Calculated properties

r²SCAN predicts that Ge3Si13 [P1] has a wavenumber of the most intense infrared band of 172 1/cm, an integrated IR intensity (strongest peak) of 0.55 km/mol, an IR intensity summed over all modes of 7.14 km/mol and an ωLO,max of 507 1/cm.
r2SCAN+rVV10 predicts that C9H15N3O [P-1] has an electron effective mass mn* (density of states) of 4.7 m0, a conduction band effective density of states Nc at 300 K of 2.5e+20 cm^-3, an energy difference between the first and second conduction bands of 0.16 eV, an effective hole mass of 6.8 m0, a density-of-states mass md* for holes of 8.0 m0 and an effective density of states in the valence band at 300 K of 5.7e+20 cm^-3.
r2SCAN+rVV10 predicts that PuSe2IBr [P-1] has a density-of-states mass md* for holes of 9.8 m0, an effective density of states in the valence band at 300 K of 7.7e+20 cm^-3 and a valence-band separation Ev1 − Ev2 within the VBM spin channel of 0.08 eV.
r²SCAN gives LaNdCu2O4 [P-3m1] (remark: 4f levels left out) a convex hull distance ΔE_hull of 31 meV/atom and a density ρ of 5.57 g/cc.
r²SCAN gives the Hf-Cu-Zn compound Hf2CuZn3 [Pmm2] a 450 nm reflectance of 42 %, a 550 nm reflectance of 51 %, a 633 nm reflectance of 55 % and a 650 nm reflectance of 55 %.
HSE06 with spin-orbit coupling where it matters, at 300 K predicts that ordered CdSiAs0.5P1.5 [C2] has a valence-band DOS effective mass md* from HSE06 of 0.40 m0.
r²SCAN predicts that KSc(SO4)2 [C2/m] has a calculated bandgap energy of 4.99 eV.
r²SCAN predicts that the Mg-Ag-Cu compound Mg4AgCu [I422] has a bulk resistivity at room temperature of 5.2 μΩ·cm.
r²SCAN gives Ba2RhPd3As4 (barium rhodium palladium arsenide) [P-4m2] a shortest Pd–As bond length of 2.55 angstrom, a shortest Rh–As bond length of 2.56 angstrom and a shortest Ba–As bond length of 3.37 angstrom.
HSE06 gives F on O's site in amorphous SiO2 (mean over sites) (remark: this method missed its lab check; a learned potential made the glass; HSE06 spreads holes too much in silica) a vertical trap level above the valence band edge for q = 0 → +1 of 1.74 eV, an energy separation from the vertical 0 → +1 level up to the conduction band edge of 5.75 eV, a vertical trap level above the valence band edge for q = 0 → -1 of 7.40 eV, an energy separation from the vertical 0 → -1 level up to the conduction band edge of 0.10 eV, a vertical trap level above the valence band edge for q = -1 → 0 of 2.59 eV and an energy separation from the vertical -1 → 0 level up to the conduction band edge of 4.91 eV.
r2SCAN+rVV10 gives Pm-3n Nb3Au(111) on P21/c Ba2Bi2O5(100) a shortest nearest-neighbour distance across the interface of 1.80 angstrom and an interfacial dipole shift of 0.501 eV.
r²SCAN predicts that Pu5Ir3 [I4/mcm] has a partial DOS of Pu 6d states at EF per eV and Pu atom of 0.31, a partial DOS of Pu 5f states at EF per eV and Pu atom of 1.66 and a partial DOS of Ir 5d states at EF per eV and Ir atom of 0.30.
r2SCAN+rVV10 predicts that Ga2Nb3S6 [R32] has an electron occupation of the 4s subshell per gallium atom of 1.7, a mean energy of the filled gallium 4s states measured from the Fermi level of -3.90 eV, an electron occupation of the 4p subshell per gallium atom of 1.2, an electron occupation of the 4d subshell per niobium atom of 4.1, an electron occupation of the 3p subshell per sulfur atom of 4.4 and a mean energy of the filled sulfur 3p states measured from the Fermi level of -3.71 eV.
PET-MAD-S 1.6 (machine-learned potential) gives CdSn2Se2Te [P3m1] (-3% (0001) biaxial strain) a min. optical phonon freq. at Γ (imag. as negative) of 44.64 1/cm.
r²SCAN gives SrCa2Sc4O9 [R32] a calculated minimum vertical gap between the valence and conduction bands of 4.56 eV.
r2SCAN+U predicts that AgBiCuF6 (silver bismuth copper fluoride) [C2/c] has a convex hull distance ΔE_hull of 95 meV/atom, a density ρ of 5.97 g/cc and a DFT+SOC formation energy of -1.904 eV per atom.
r²SCAN gives the Sr-Pt-Zn compound SrPt2Zn [R-3m] an incompressibility of 119 GPa.
r2SCAN+rVV10 with HSE06 band edges gives tetragonal AlGaAs2(100) [zincblende (110)]/orthorhombic SiSe2(010) an Ev(AlGaAs2) - Ev(SiSe2) of 0.87 eV and an Ec(AlGaAs2) - Ec(SiSe2) of -0.04 eV.
r²SCAN predicts that Tb2Fe2Si2C [C2/m] has an elastic constant C44 of 101 GPa, an elastic constant C55 of 66.0 GPa, an elastic constant C66 of 76.6 GPa, an elastic constant C15 of 15.7 GPa, an elastic constant C25 of 3.6 GPa and an elastic constant C35 of -25.3 GPa.
r2SCAN+U+rVV10 gives K2VBr4Cl2 [C2/m] a ΔHf of -1.49 eV per atom.
r²SCAN predicts that the Sr-Ca-Pt-Au compound SrCaPtAu [Amm2] has a shear modulus G of 24.8 GPa, a Young's modulus of 64.7 GPa, a Poisson's ratio ν of 0.31, a density ρ of 8.34 g/cc, a hydrostatic bulk modulus of 54.6 GPa and a universal elastic anisotropy (AU) of 0.38.
r²SCAN predicts that ZnInGaSe2S2 [C2] has a shear modulus G of 23.4 GPa, a Young's modulus of 59.2 GPa, a Poisson's ratio ν of 0.26, a density ρ of 4.59 g/cc, a hydrostatic bulk modulus of 41.8 GPa and a universal elastic anisotropy (AU) of 1.0.
HSE06 gives chalcopyrite ZnSnN2 [I-42d] (+0.5% biaxial strain in the (001) plane) a calculated lowest direct bandgap of 1.216 eV, an energy relative to the unstrained structure of 0.364 meV/atom and a mean in-plane normal stress in the tension-positive convention of 0.865 GPa.
r²SCAN gives the Ba-Ca-Zn compound BaCa2Zn [P4/mmm] a perceptual lightness L* of 82, a CIELAB red-green coordinate a* of -4, a color parameter b* of 2 and a chroma (C*ab) of 4.
r2SCAN+rVV10 predicts that Rb2NaCuCl6 [Fm-3m] has a convex hull distance ΔE_hull of 24 meV/atom, a cohesive energy per atom of 3.10 eV per atom and a density ρ of 3.10 g/cc.
r2SCAN+U shifted to the HSE06 gap gives BaMgMoF7 (barium magnesium molybdenum fluoride) [P21/c] a static refractive index n(0) of 1.59, a clamped-ion dielectric permittivity ε(∞) of 2.52, a refractive index n (λ = 589 nm) of 1.60, a long-wavelength birefringence of 0.012, a Δn at 589 nm of 0.013 and an Abbe number of 62.
r2SCAN+rVV10 predicts that PdRh3Te8 (palladium rhodium telluride) [C2/m] has an elastic constant C46 of 7.5 GPa.
r²SCAN predicts that BaY3F11 [Pmma] has a convex hull distance ΔE_hull of 150 meV/atom, a cohesive energy per atom of 5.90 eV per atom and a density ρ of 3.33 g/cc.
SOGGA gives Ga2Se2Te [I41md] (+0.75% biaxial strain in the (001) plane) a volume per atom of 27.9 Å3/atom. Experimentally, unstrained Ga2Se2Te (I41md) has a volume of 28.26 Å³/atom (diffraction).
r²SCAN gives the Ca-Pd-Sn compound Ca8PdSn2 [C2/m] a volume per atom of 31.3 Å3/atom.
r2SCAN+SOC predicts that the Au-In-Bi compound Au3InBi2 [I4/mmm] has a ΔHf of -0.01 eV per atom.
PBEsol predicts that stannite copper cadmium germanium sulfide has a Debye temperature derived from elastic moduli of 311.5 K.